r2SCAN gives L12 Pt3Pb (space group Pm-3m) a real part of the dielectric function at 633 nm of 35 and an imaginary permittivity ε″ at 633 nm of 34.

r2SCAN+SOC predicts that HfO2 (hafnium oxide) (space group Pbca) has a volume per atom of 13.0 Å3/atom. In the lab, it shows a volume of 11.04 Å³/atom (diffraction).

HSE06 predicts that LiCuB3N3I2 (space group P2) has a theoretical energy band gap of 4.10 eV.

r2SCAN0 gives Te2O5 (ditellurium pentoxide) (space group P21) a volume per atom of 13.9 Å3/atom. As measured, it has a volume of 13.85 Å³/atom (diffraction).